Computed values

Ga₃N₂P (I-4m2) | PET-OMAD-S (machine-learned potential) (remark: without LO-TO splitting) | highest zone-center phonon frequency: 569 cm⁻¹
Ga₄Al₃NP₆ (R3m) | r²SCAN | lattice constant a: 3.761 Å | lattice constant c: 64.77 Å | density: 3.515 g/cm³ | mean distance to the nearest neighbour: 2.268 Å
Ti-Nb-Co-Al compound TiNbCo₄Al₂ (Pmm2) | SevenNet-l3i5 (machine-learned potential) | lowest optical phonon at the zone centre (negative if imaginary): 86.06 cm⁻¹
GeSeTe (Pmm2), 2D sheet, 2 layers | rVV10 | cleavage energy: 0.5 J/m²
C₁₅H₁₄F₃N₃O₃ (P-1) | r2SCAN+rVV10 | distance to the next valence band: 0.00 eV
lithium lead yttrium telluride LiPb₂YTe₄ (P2/m) | r2SCAN+rVV10 | energy above hull: 46 meV/atom | cohesive energy: 3.74 eV/atom | density: 6.74 g/cm³ | formation energy with spin-orbit coupling: -0.911 eV/atom
U-Ni-Al compound UNi₂Al₃ (P6/mmm) | r²SCAN | field gradient Vzz (Ni): -0.43 ×10²¹ V/m² | field gradient's asymmetry (Ni): 0.12 | quadrupole coupling size (Ni): 1.68 MHz | highest NQR line (Ni): 0.844 MHz | field gradient Vzz (Al): -1.63 ×10²¹ V/m² | field gradient's asymmetry (Al): 0.17
sodium uranium titanium selenide Na₂UTiSe₄ (P2/m) | r2SCAN shifted to the HSE06 gap | refractive index at long wavelengths: 3.04 | electronic permittivity: 9.23 | refractive index at 589 nm: 2.21 | birefringence at long wavelengths: 1.062 | birefringence at 589 nm: 0.429 | onset of direct absorption at 1 per μm: 1.14 eV
strontium gallium uranium chloride SrGa₂UCl₈ (P2/m) | r2SCAN+rVV10 | energy above hull: 156 meV/atom | cohesive energy: 3.88 eV/atom | density: 3.37 g/cm³ | formation energy with spin-orbit coupling: -1.845 eV/atom
FeSb₂F₈ (P-1) | r2SCAN+U+rVV10 | elastic constant (C45): -0.4 GPa | elastic constant (C46): 6.9 GPa | elastic constant (C56): 8.4 GPa
beta-lead monoxide (Pbcm), +1.6% uniaxial strain along [001] | GLLB-SC | mean electron effective mass: 0.42 electron masses
layered hexagonal MgMoN₂ (10-12)/tetragonal Ga₂AsP (100) [zincblende (110)] | r2SCAN+rVV10 with HSE06 band edges | valence offset (film less substrate): 1.19 eV | conduction offset (film less substrate): 0.71 eV
barium silver indium selenide BaAgInSe₃ (P2₁/m), mobile electrons | HSE06 + spin-orbit coupling | highest power factor over relaxation time (300 K): 3.0 ×10¹⁰ W/(m K² s) | highest power factor over relaxation time (600 K): 13 ×10¹⁰ W/(m K² s) | highest power factor over relaxation time (900 K): 22 ×10¹⁰ W/(m K² s)
Ni-Ir-Zn compound Ni₉IrZn₂ (P4/mmm) | r2SCAN + spin-orbit coupling | magnetic anisotropy energy: 0.59 meV per magnetic atom | magnetic hardness parameter: 6.21 | bound on the energy product: 46 kJ/m³ | spin magnetisation: 0.48 T
lanthanum scandium vanadium oxide La₂ScVO₆ (P2₁/c) | r2SCAN+U | shear modulus: 82.3 GPa | Young's modulus: 213 GPa | Poisson ratio: 0.29 | density: 6.12 g/cm³ | hydrostatic bulk modulus: 170 GPa | universal anisotropy index: 0.09
CsAcSeTe (R3m), -2.4% uniaxial strain along [0001] | HSE06 | lattice constant a: 4.781 Å | lattice constant c: 25.44 Å | density: 5.604 g/cm³ | mean distance to the nearest neighbour: 3.341 Å | shortest distance from Te to its first shell of neighbours: 3.333 Å | longest distance from Te to its first shell of neighbours: 3.333 Å
BaSnSb2 (I4/mcm), (112) surface | r2SCAN+rVV10 | surface energy: 0.6 J/m²
NaRe2O2Cl6 (Immm) | r2SCAN+rVV10 | permittivity at 633 nm (ε1): 3.5 | permittivity at 633 nm (ε2): 0.33
thallium silver fluoride Tl₂AgF₈ (C2/m) | r2SCAN shifted to the HSE06 gap | refractive index at 589 nm (at 32° from c): 1.77 | refractive index at 589 nm (along b): 1.77 | refractive index at 589 nm (at 20° from a): 1.93
Mg₂SbN (P6₃/mmc) | r²SCAN | mean on site force constant (Mg): 136 N/m | mean on site force constant (Sb): 41 N/m | mean on site force constant (N): 204 N/m
Cu-Au-Zn compound CuAuZn₂ (I4/mmm) | r²SCAN | states at the Fermi level per eV per atom of its element (Cu 3d): 0.079 | states at the Fermi level per eV per atom of its element (Au 5d): 0.056 | states at the Fermi level per eV per atom of its element (Zn 3d): 0.005
sodium copper trifluoride (P2₁/c) | r2SCAN+U | nearest neighbours (Cu–F): 1.87 Å | nearest neighbours (Na–F): 2.25 Å
LiNbO2 (P63/mmc), -3.6% uniaxial strain along [11-20] | HSE06 | calculated band gap: 2.2 eV
K₂AsHF₆ (P1) | r²SCAN | nearest neighbours (H–F): 1.06 Å | nearest neighbours (As–F): 1.77 Å | nearest neighbours (K–F): 2.58 Å
barium palladium sulfide BaPdS (Cmcm) | r²SCAN | formation energy: -1.4 eV per atom
tetragonal LaVO4 (I41/amd) | r²SCAN | calculated widest gap near the Fermi level: 3.454 eV | calculated gap between filled and empty levels: 3.454 eV [measured: LaVO4 (monoclinic monazite, P21/c): band gap = 3.5 eV (powder)]
Im-3m Mo(110) on Pnma SrSnO3(010), fit 3 | r2SCAN+rVV10 | shortest distance across: 1.98 Å | interface dipole: 0.904 eV
potassium lithium uranium selenide K₃LiU₂Se₆ (C2/m) | r2SCAN+rVV10 | electrons per atom (filled shells, K 3p): 6.0 | band centre from the Fermi level (filled shells, K 3p): -14.36 eV | electrons per atom (filled shells, U 6d): 2.4 | electrons per atom (filled shells, U 5f): 2.9 | band centre from the Fermi level (filled shells, U 5f): -1.06 eV | electrons per atom (filled shells, Se 4p): 4.7
HgCdTe2 (Pmn21) | r2SCAN + spin-orbit coupling (remark: The undoped crystal's own electrons and holes change the coefficient by 10 μV/K or more up to 10¹⁸ per cm³ at 300 K, up to 10¹⁹ at 600 K and up to 10²⁰ at 900 K, and the second set's often at heavier doping and lower temperature too. Those values, of which some even have their sign reversed, hang on the gap, and on giving electrons and holes the same relaxation time. r2SCAN usually makes a gap too narrow. HSE06 gives these bands a gap of 0.45 eV) | undoped conductivity over relaxation time (300 K): 0.087 ×10¹⁸ per Ω m s | undoped conductivity over relaxation time (600 K): 0.56 ×10¹⁸ per Ω m s | undoped conductivity over relaxation time (900 K): 1.3 ×10¹⁸ per Ω m s
Ba-Zn-Ga compound BaZn₂Ga (R-3m) | r²SCAN | field gradient Vzz (Ba): -7.94 ×10²¹ V/m² | field gradient's asymmetry (Ba): 0.00 | quadrupole coupling size (Ba): 45.3 MHz | highest NQR line (Ba): 22.7 MHz | field gradient Vzz (Zn): 4.75 ×10²¹ V/m² | field gradient's asymmetry (Zn): 0.00
Ba₃AlSb₂O₉ (P-3m1) | r²SCAN | wavelength (dip in reflectance): 480 nm | reflectance (dip in reflectance): 8 %
Ca-Gd-Cu-Al compound CaGd₂Cu₂Al₇ (R-3m) | r²SCAN | states at the Fermi level: 0.34 per eV per atom